At the BEEF-vdW level, Sb (antimony) in C2/m, no. 12 shows a mean atomic volume of 33.7 Å³/atom. As measured, Sb (R-3m) has a volume of 30.21 Å³/atom (299 K, diffraction).
According to r²SCAN, Ba3BiO9Rh2 in P-3m1, no. 164 has a mean atomic volume of 14.3 Å³/atom.